Simulation summary

tetragonal CrKF$_{3}$ was studied in r2SCAN+U, where its pressure derivative of the band gap equals -62.6 meV/GPa, its calculated slope of E$_{g}$ versus the natural logarithm of volume equals 3.60 eV, its calculated a$_{V}$ (lowest direct gap) equals 3.44 eV, its logarithmic derivative of the magnetic moment with respect to volume equals 0.05 and its bulk modulus equals 57.4 GPa.

Within r2SCAN+rVV10, LaSbAs2 in Cm is found to have a shear modulus of 37.1 GPa, a Young's modulus of elasticity of 92.7 GPa, a negative ratio of transverse to axial strain of 0.25, a D$_{calc}$ of 6.49 g/cc, a bulk modulus of 61.1 GPa and an A^U of 0.77.

monoclinic Mo$_{7}$AgSe$_{16}$ in #8 was studied in r2SCAN+rVV10, where its magnetic moment equals 0.00 Bohr magnetons per atom.

Within r2SCAN shifted to the HSE06 gap, rhombohedral Ti$_{3}$Cu$_{2}$P$_{6}$TeO$_{24}$ in #146 is found to have a refractive index at 589 nm (E ⊥ c) of 2.19 and a c-axis refractive index at 589 nm of 2.67.

monoclinic LuYO$_{4}$ in #8 was studied in r²SCAN, where its total (electronic + ionic) dielectric constant equals 11.0.

orthorhombic ordered In$_{0.5}$Ga$_{0.5}$Sn$_{2}$ in #71 was studied in r²SCAN, where its electric field gradient V$_{zz}$ at In equals 3.69 ×10²¹ V/m², its In-site field-gradient asymmetry parameter equals 0.97, its absolute value of eQV_zz/h at the indium nucleus equals 68.9 MHz, its highest ν$_{NQR}$(In) equals 10.6 MHz, its electric field gradient V$_{zz}$ at Ga equals -2.54 ×10²¹ V/m² and its Ga-site field-gradient asymmetry parameter equals 0.74.

Within r²SCAN, tetragonal PdCu$_{2}$SiS$_{4}$ in #121 is found to have a real part of the dielectric constant at a wavelength of 633 nm of 0.87 and an absorptive part ε$_{2}$ of the complex permittivity for 633 nm light of 1.4.

monoclinic Ni$_{2}$Te$_{3}$O$_{8}$ in #15 was studied in r2SCAN+U shifted to the HSE06 gap, where its 589 nm refractive index along an indicatrix axis inclined at 30° to a equals 2.07, its refractive index at 589 nm for light polarized along b equals 2.09 and its principal refractive index at 589 nm (axis inclined 22° to c) equals 2.21.

Within r²SCAN, the (100) face of orthorhombic RbFr$_{4}$Br$_{5}$ in #71 (d$_{slab}$ = 7.7 Å) is found to have an E$_{surf}$ of 0.19 J/m2.

Within TPSS, a substitutional Al impurity at the Zn site (Al$_{Zn}$) (site 2 of 4) in monoclinic Zn$_{2}$HgSSe$_{2}$ in #6 (1 out of 8) (remark: doubtful: it includes the strain energy of another functional's geometry) is found to have a substitution energy of 0.17 eV.

tetragonal AgBaSb in #109 was studied in r2SCAN+rVV10, where its Ag–Sb nearest-neighbor distance equals 2.76 Å and its Ba–Sb nearest-neighbor distance equals 3.64 Å.

Within r²SCAN, trigonal Ni$_{2}$ScCaP$_{2}$ in #164 is found to have a 11 component of the elastic stiffness tensor in Voigt notation of 241 GPa, a 12 component of the elastic stiffness tensor in Voigt notation of 111 GPa, a 13 component of the elastic stiffness tensor in Voigt notation of 58.7 GPa, a 33 component of the elastic stiffness tensor in Voigt notation of 148 GPa, a 44 component of the elastic stiffness tensor in Voigt notation of 50.2 GPa and a 14 component of the elastic stiffness tensor in Voigt notation of 2.2 GPa.

Within r²SCAN, the (001) face of tetragonal Ni$_{4}$Ti$_{2}$HfSb$_{4}$ in #121 (terminated by half a layer of Ni over Sb, from the bulk band edges) is found to have a surface electron affinity of 3.72 eV.

monoclinic Pd$_{3}$NiZrHf$_{2}$As$_{4}$ in #6 was studied in r2SCAN + SOC (remark: The undoped crystal's own electrons and holes change the coefficient by 10 μV/K or more up to 10²⁰ per cm³ at 300 K, up to 10²¹ at 600 K and up to 10²¹ at 900 K, and the second set's often at heavier doping and lower temperature too. Those values, of which some even have their sign reversed, hang on the overlap, and on giving electrons and holes the same relaxation time. r2SCAN can close a real gap. HSE06 gives these bands no gap), where its thermopower S at 300 K (undoped, direction of third-highest electrical conductivity) equals -23 μV/K, its thermopower S at 600 K (undoped, direction of third-highest electrical conductivity) equals -34 μV/K and its thermopower S at 900 K (undoped, direction of third-highest electrical conductivity) equals -51 μV/K.

Within r2SCAN+rVV10, monoclinic CuF$_{2}$·2H$_{2}$O in #12 is found to have an electron effective mass m* of 25.00 m0.

CaYPt4Si4 in P4mm was studied in r²SCAN, where its volume per atom equals 17.3 Å³/atom.

LaAlGeO5 in C2/c was studied in r²SCAN, where its Ge–O nearest-neighbor distance equals 1.75 Å, its Al–O nearest-neighbor distance equals 1.82 Å and its La–O nearest-neighbor distance equals 2.34 Å.

rhombohedral ordered Sb$_{2}$Se$_{0.5}$Te$_{2.5}$ in #160 was studied in rev-vdW-DF2, where its formation energy from the elements equals -0.14 eV/atom.

The (20$\bar{1}$) face of monoclinic TiHf$_{2}$S$_{6}$ in #12 (terminated by 3 S over Hf$_{2}$Ti, from the bulk band edges) was studied in r2SCAN+rVV10, where its surface ionisation energy equals 6.43 eV.

δ-AlK$_{3}$F$_{6}$ (starting from the Fm-3m structure) was studied in DSH, where its calculated minimum direct band gap equals 12.89 eV.

Interstitial K (K$_{i}$) in hexagonal AuK$_{5}$P$_{2}$ in #194 (at the chemical potential limit most favorable to the defect) was studied in r2SCAN+rVV10 with HSE06 band edges, where its defect formation energy at mid-gap equals 0.19 eV.

Within r2SCAN+rVV10 shifted to the HSE06 gap, monoclinic C$_{16}$H$_{24}$Cl$_{4}$CuN$_{2}$ in #5 is found to have a long-wavelength refractive index of 1.68, an ion-clamped dielectric constant of 2.81, a refractive index n (λ = 589 nm) of 1.71, a Δn (long-wavelength limit) of 0.064, an optical anisotropy Δn (589 nm) of 0.070 and a V-number of 28.

trigonal BiPbO$_{2}$F in #156 was studied in r2SCAN + SOC, where its SOC-induced valence-band spin splitting equals 0.00 meV, its CB spin splitting equals 48 meV and its spin-splitting parameter α of the conduction band equals 0.50 eV Å.

hexagonal Al$_{9}$NiMg in #194 was studied in r²SCAN (remark: metallic, and in good metals electrons carry most of the heat), where its Pugh ratio (K/G) equals 2.25, its longitudinal speed of sound equals 6.66 km s⁻¹, its sound velocity v$_{T}$ (shear mode) equals 3.52 km s⁻¹, its Debye velocity equals 3.93 km s⁻¹, its Θ$_{D}$ equals 455 K and its minimum lattice contribution to the thermal conductivity equals 1.1 W m⁻¹ K⁻¹.

Within r2SCAN+rVV10, Cs3NaU2Se6 in C2/m, monoclinic is found to have a normalized first moment of the occupied Se 4p projected density of states about E$_{F}$ of -2.58 eV.

Within HSE06+D3(BJ), 1T-TiTe2 in P-3m1 (+1.5% uniaxial strain along [1-100], other dimensions held) is found to have a lowest Γ-point phonon frequency excluding acoustic modes (imaginary reported as negative) of 112.0 cm⁻¹.

Within PBEsol, rhombohedral MoRaF$_{6}$ in #166 (biaxially strained by -1% in the (11$\bar{2}$0) plane) is found to have a volume per atom of 15.3 Å³/atom.

Within r2SCAN+rVV10, P4/mmm MnPt(001) on P-4m2 InGaAs2(001) [zincblende (100)] is found to have a shortest film–substrate distance of 2.55 Å and an interfacial dipole energy of -0.55 eV.

Within r²SCAN, BaSrCu2S3 in C2 is found to have a volume per atom of 22.7 Å³/atom.

A substitutional Li impurity at the Zn site (Li$_{Zn}$) in wurtzstannite SnZnCu$_{2}$S$_{4}$ (at the chemical potential limit most favorable to the defect) was studied in r2SCAN with HSE06 band edges, where its defect formation energy at mid-gap equals 0.19 eV.

monoclinic ordered BeZn$_{1.5}$Cd$_{0.5}$SeTe$_{2}$ in #5 (-2% axial strain in the [100] direction) was studied in PBEsol, where its lowest Γ-point phonon frequency excluding acoustic modes (imaginary reported as negative) equals 42.91 cm⁻¹.

Within r2SCAN+rVV10, brucite MgO$_{2}$H$_{2}$ in #164 is found to have a Pugh ratio (K/G) of 1.33, a longitudinal speed of sound of 7.02 km s⁻¹, a sound velocity v$_{T}$ (shear mode) of 4.30 km s⁻¹, a Debye velocity of 4.75 km s⁻¹, a Θ$_{D}$ of 711 K and a minimum lattice contribution to the thermal conductivity of 2.2 W m⁻¹ K⁻¹. When MgO2H2 (P-3m1) is measured, the longitudinal speed of sound is 6.33 km/s (Brillouin elastic constants) and the transverse speed of sound is 3.749 km/s (Brillouin elastic constants).